DFT results

Task: estimate the r²SCAN result for AuCoPd₂ in R-3m, rhombohedral.
Answer: D(EF) with spin-orbit interaction 0.83 per eV per atom

Q: What does HSE06 give for Cu₄Hf₇S₁₆ in R3m, rhombohedral?
A: The computed smallest direct gap is 1.21 eV, the bandgap calculated with spin–orbit coupling (SOC) is 1.19 eV and the computed smallest same-k valence-to-conduction gap with SOC is 1.19 eV.

Task: estimate the r²SCAN result for MgPd2Pt in Fm-3m.
Answer: Im ε_inter at ħω = 0.5 eV 104, Im ε_inter at ħω = 0.75 eV 54, Im ε_inter at ħω = 1 eV 37, Im ε_inter at ħω = 1.25 eV 22, Im ε_inter at ħω = 1.5 eV 19 and Im ε_inter at ħω = 2 eV 24

Task: estimate the r²SCAN result for ordered BeTe₀.₅Se₀.₅ in P-4m2, tetragonal (at 300 kelvin).
Answer: size of cubic forces relative to harmonic forces in per cent for classical thermal motion 16, percentage share of four-phonon interactions in the scattering of heat-conducting phonons 6 and percentage contribution of tunneling to thermal conductivity 0.00

Task: estimate the r2SCAN, without spin-orbit coupling, at 300 K result for Cu₁₈Ga₈GdIn₉O₃₆ in P-3m1, trigonal.
Answer: electron density-of-states effective mass 0.47 m0 and DOS effective mass md* for holes 8.46 m0

Q: What does r2SCAN+rVV10 give for C₅H₆N₂O₂ in Ibam, orthorhombic?
A: The average volume per atom is 8.6 A^3/atom.
In experiments on it, the volume is 9.01 Å³/atom (123 K, diffraction).

Q: What does r²SCAN give for the neutral germanium vacancy (VGe) (site 1 of 2) in GeY₂ in P31m, trigonal (simulation box of 27 atoms)?
A: The mean outward relaxation of the nearest neighbours around the defect is -0.010 Å and the maximum host-atom displacement is 0.151 Å.

Q: What does r²SCAN give for O₈P₂Rb₂Zr in P-3, trigonal?
A: The average electron effective mass is 3.20 m0.

Task: estimate the r²SCAN result for AuGaSiF6 in P3.
Answer: largest atomic magnetic moment 0.07 μB, magnetic polarization J 0.00 T and magnitude of the spin polarization at the Fermi level 43 %

Q: What does r²SCAN give for Rb4BeH6 in Cm?
A: The r²SCAN energy gap without spin-orbit interaction is 3.63 eV.

Task: estimate the r2SCAN+rVV10 result for C₁₅H₁₀BF₂NO in P-1, triclinic.
Answer: elastic constant C44 8.3 GPa, elastic constant C55 5.2 GPa, elastic constant C66 5.4 GPa, elastic constant C14 0.8 GPa, elastic constant C15 1.4 GPa and elastic constant C16 0.1 GPa

Q: What does r2SCAN+rVV10 shifted to the HSE06 gap give for GeHgI₂ in R3m, rhombohedral?
A: The long-wavelength refractive index is 2.80, the high-frequency dielectric constant ε∞ is 7.85, the refractive index at 589 nm is 3.19, the birefringence in the long-wavelength limit is 0.026, the double refraction for 589 nm light is 0.016 and the E_onset (direct absorption, α = 1/μm) is 2.54 eV.